DFT results

tetragonal Cu5AlO3S (P4mm)
functional: r²SCAN+rVV10
magnetic moment: 0.00 Bohr magnetons per atom

monoclinic Ca2CeCl8 (C2/m)
functional: r²SCAN+rVV10 shifted to the HSE06 gap
static refractive index n(0): 1.86
electronic contribution to the dielectric constant: 3.47
refractive index at a wavelength of 589 nm: 1.97
long-wavelength refractive-index anisotropy: 0.103
birefringence at a wavelength of 589 nm: 0.133
lowest photon energy with direct absorption coefficient α_dir ≥ 1 μm⁻¹: 2.44 eV

tetragonal Pd2Pt6In (P42/mnm)
functional: DFT (r2SCAN)
interband imaginary permittivity ε″ at 3 eV: 11
interband imaginary permittivity ε″ at 5 eV: 4.9

cubic yttrium aluminium garnet (Ia-3d), interstitial tin (Sn(i)) diffusion, garnet, doubly positive
functional: hybrid DFT (HSE06)
3D migration energy barrier Em: 0.83 eV

tetragonal ordered AgCl0.75Br0.25 (I-42m)
functional: DFT-PBEsol
lowest q = 0 optical phonon frequency ν_opt (minus sign if imaginary): 15.78 cm-1

rhombohedral As2S9 (R32)
functional: r²SCAN+rVV10
smallest principal effective mass of holes: 4.72 mₑ
largest principal effective mass of holes: 44.26 mₑ
depth of the highest opposite-spin valence state below the valence band maximum: 0.00 eV
VB1–VB2 splitting at the VBM: 0.34 eV

trigonal CsAgGa2Br8 (P-3)
functional: r²SCAN+rVV10
average net Bader charge per Cs atom: 0.87 e
average net Bader charge per Ag atom: 0.55 e
average net Bader charge per Ga atom: 1.39 e
average net Bader charge per Br atom: -0.53 e

In0.25Ga0.75As0.0625Sb0.9375/InxAl1−xAs (x = 0.5625) interface on GaSb(001)
functional: HSE06+SOC
conduction band step from In0.25Ga0.75As0.0625Sb0.9375 to In0.5625Al0.4375As: -0.193 eV
valence band step from In0.5625Al0.4375As to In0.25Ga0.75As0.0625Sb0.9375: 0.735 eV
calculated bandgap of In0.25Ga0.75As0.0625Sb0.9375: 0.345 eV
calculated bandgap of In0.5625Al0.4375As: 0.887 eV

epsilon-Cu3Sn (Cmcm), single aluminum impurity atom
functional: DFT (r2SCAN)
remark: it replaces Sn
enthalpy of solution at saturation: 0.05 eV
relaxation volume ΔV_rel: -7.6 Å³ per solute atom

BeP2 (C2/c)
functional: GLLB-SC
calculated largest energy gap near the Fermi level: 1.468 eV
calculated energy gap between occupied and unoccupied states: 1.468 eV

monoclinic AsSe2 (C2), point defect H(i)
functional: r²SCAN+rVV10 with HSE06 band edges
transition level (1+/1−) above Ev: 0.76 eV
transition level (1+/1−) below Ec: 1.00 eV

tetragonal C5H12Te4 (I-4)
functional: hybrid DFT (HSE06)
calculated band gap: 3.27 eV

cubic perovskite strontium ferrate(IV) (Pm-3m)
functional: r²SCAN+U
compression modulus: 165 GPa
observed: bulk modulus 146 GPa

AgSbF6 (Ia-3)
functional: r²SCAN shifted to the HSE06 gap
static refractive index n(0): 1.54
electronic contribution to the dielectric constant: 2.36
refractive index at a wavelength of 589 nm: 1.55
Abbe number (νd): 44
lowest photon energy with direct absorption coefficient α_dir ≥ 1 μm⁻¹: 4.21 eV
calculated absorption onset relative to the band gap: 0.48 eV

EuFe4P12 (Im-3)
functional: r²SCAN+U
Curie transition temperature: 204 K
mean-field estimate of the ordering temperature: 257 K
magnon bandwidth: 274 meV
observed: Curie temperature 100 K (filled skutterudite)

AlTiNbO6 (P42nm)
functional: DFT (r2SCAN)
E_above_hull: 36 meV per atom
cohesive energy Ec: 6.66 eV/atom
D_calc: 4.72 g cm⁻³